## Hf2Ti2CN2 (Imm2)
PBEsol+DMFT results
Sommerfeld coefficient γ: 11.221 mJ/(mol K²)

## BaTi2P2 (I4/mmm)
PBEsol+DMFT results
Sommerfeld coefficient γ: 14.170 mJ/(mol K²)

## V2AuS4 (Imm2)
PBEsol+DMFT results
Sommerfeld coefficient γ: 18.410 mJ/(mol K²)

## NbNi2Sn (Fm-3m)
PBEsol+DMFT results
Sommerfeld coefficient γ: 5.944 mJ/(mol K²)
lab value: Sommerfeld coefficient = 4 mJ/(mol K²)